Calculated properties

* CClF3 in Cmc21: HSE06 calculated electronic band gap 8.40 eV
* TlGe3TaO9 in P-6c2, at 300 K: r2SCAN frequency ω at which the normalized cumulative κL reaches 50% 118 1/cm, frequency ω at which the normalized cumulative κL reaches 90% 307 1/cm
* Cs2US3 in C2/m: r2SCAN+rVV10 electron effective mass along the a axis 4.8 m_e
* Ca5MgCl12 in C2/m: HSE06 calculated electronic band gap 6.71 eV
* PdAu2F6 in P-1: r2SCAN+rVV10 energy above the hull (EAH) 50 meV/atom, cohesive energy per atom 3.07 eV/atom, calculated density 8.12 g/cc, DFT+SOC formation energy -1.149 eV/atom
* LaCuS2 in P21/c, electron carriers: HSE06 + spin-orbit coupling maximum power factor divided by relaxation time at 300 K with a Seebeck coefficient magnitude of at least 100 μV/K 3.7 ×10¹⁰ W/(m K² s), maximum power factor divided by relaxation time at 600 K with a Seebeck coefficient magnitude of at least 100 μV/K 19 ×10¹⁰ W/(m K² s)
* NbAs2 in C2/m: r2SCAN average volume per atom 18.2 Å³/atom; vs observed: volume 18.01 Å³/atom (295 K, diffraction)
* a-HfSiO4, H(O) center, mean over sites, Fermi level at the valence band's top, against H2 molecules and O2 molecules: r2SCAN (remark: the same calculation in HSE06 failed its lab check; a learned potential made the glass) E_f (q = +1) 2.27 eV, E_f (q = 0) 6.08 eV, E_f (q = -1) 9.73 eV
* RbNTeO3F4 in P-1: HSE06 calculated smallest direct gap 5.66 eV, calculated energy gap including spin-orbit interaction 5.61 eV, calculated density 3.32 g/cc, ΔE vs. competing phases -22 meV/atom
* Sr2Cu3O5 in Cmmm: GW (G0W0 from r2SCAN) Z(VBM) 0.67, QP renormalization factor Z_CBM 0.67
* Ag2MgGeTe4 in I-42m, temperature: 900, bands: hse06, carriers: holes, doping: 19: strained cells' levels (r2SCAN, without spin-orbit coupling) deformation potential constant for holes 1.9 eV
* BaV2O6·H2O in P212121: HSEsol shear modulus of a randomly oriented polycrystal 18.4 GPa, isotropic Young's modulus 46.9 GPa, isotropic Poisson's ratio 0.277, stiffness matrix element C11 65.6 GPa, stiffness matrix element C12 29.6 GPa, stiffness matrix element C13 24.2 GPa
* YO in P-3m1: r2SCAN+rVV10 energy above the hull (EAH) 78 meV/atom, cohesive energy per atom 6.79 eV/atom, calculated density 4.65 g/cc
* SrAgO2 in C2/m, -1.2% uniaxial strain along [001]: r2SCAN+D3(BJ) average volume per atom 15.1 Å³/atom
* FrNaH2 in P4/nmm: r2SCAN electric field gradient Vzz at Fr 9.31 ×10²¹ V/m², (Vxx − Vyy)/Vzz at the Fr site 0.00, electric field gradient Vzz at Na 0.29 ×10²¹ V/m², (Vxx − Vyy)/Vzz at the Na site 0.00, Na quadrupolar coupling magnitude 0.719 MHz, highest pure quadrupole resonance frequency of sodium 0.360 MHz
* LaIrCu4 in Cmmm: r2SCAN n(Cu 3d) per atom summed over filled states 9.7, Cu 3d-band center vs. EF (occupied states) -3.22 eV
* Sr2Ti3O8 in C2/m, holes: HSE06 + spin-orbit coupling (S²σ/τ)_max at T = 300 K 14 ×10¹⁰ W/(m K² s), (S²σ/τ)_max at T = 600 K 25 ×10¹⁰ W/(m K² s), (S²σ/τ)_max at T = 900 K 30 ×10¹⁰ W/(m K² s)
* R-3m Bi2GeTe4 (0001) on a C2/c BiVO4 (010) substrate: r2SCAN+rVV10 work of separation (WoS) 0.314 J m-2, shortest interatomic distance across the interface 3.13 Å, interface dipole -0.352 eV
* SiSeS in C2/m, holes: r2SCAN + spin-orbit coupling (S²σ/τ)_max at T = 300 K 10 ×10¹⁰ W/(m K² s), (S²σ/τ)_max at T = 600 K 22 ×10¹⁰ W/(m K² s), (S²σ/τ)_max at T = 900 K 31 ×10¹⁰ W/(m K² s)
* ordered Mg0.125Zn0.875Se in F-43m, Zn(Se) center, site 16e at 0.63 0.63 0.63: HSE06 ZPL energy for hole capture by the +1 charge state 1.52 eV, reorganization energy for hole capture by the q = +1 defect 0.59 eV, avg. phonon energy (h⁺ capture at q = +1) 18 meV, S (Huang–Rhys, lower bound) for h⁺ capture at q = +1 33.7, ΔEb (classical, nonradiative hole capture, q = +1) 0.36 eV, peak emission energy Eem for hole capture at charge +1 (if radiative) 0.93 eV
* ordered CdTe0.25Se0.75 in R3m, holes: HSE06 + spin-orbit coupling thermopower S with 1e+18 carriers/cm³ at 900 K 264 μV/K, thermopower S with 1e+19 carriers/cm³ at 900 K 314 μV/K, thermopower S with 1e+20 carriers/cm³ at 900 K 132 μV/K
* CaSn2F6 in C2/c: r2SCAN shifted to the HSE06 gap principal refractive index at 589 nm (24° from a) 1.79, real part of the refractive index for E ∥ b at 589 nm 1.82, n (λ = 589 nm, E at 11° to c) 1.89
* RbKFe2Cl6 in C2/c: r2SCAN+U+rVV10 average volume per atom 29.5 Å³/atom
* Ba2MgAl7 in C222, (101) slab: r2SCAN+rVV10 work function φ 3.58 eV
* Co2Zn11 in I-43m: r2SCAN shear modulus G 56 GPa, modulus of elasticity 145 GPa
* TlPbI2Cl in Cmcm: r2SCAN+rVV10 shortest Pb–Cl distance 2.91 Å, shortest Tl–Cl distance 3.20 Å, shortest Pb–I distance 3.21 Å
* CaCuGa6 in P4/mmm: HSE06 DOS near EF (about ±0.2 eV) 0.189 states/eV per atom
* La2ZrIr3Ge4 in P-4m2: r2SCAN absorptive part ε2 of the interband dielectric function averaged from 800 to 2500 nm 27
* TmPt3 in Pm-3m: rVV10 average volume per atom 17.7 Å³/atom; vs observed: volume 16.48 Å³/atom (diffraction)
* BaTaSbS6 in P312: r2SCAN+rVV10 energy above the hull (EAH) 97 meV/atom, cohesive energy per atom 4.56 eV/atom, calculated density 4.31 g/cc, DFT+SOC formation energy -1.022 eV/atom
* Cd3O2S in Cc, (33-1) slab, top layer Cd, then CdO2S: r2SCAN average surface energy 0.70 J m-2, azimuthally averaged mean surface stress (tensile > 0) -0.4 N/m
* Ti2Ta3Nb2 in C2/m: r2SCAN average volume per atom 17.8 Å³/atom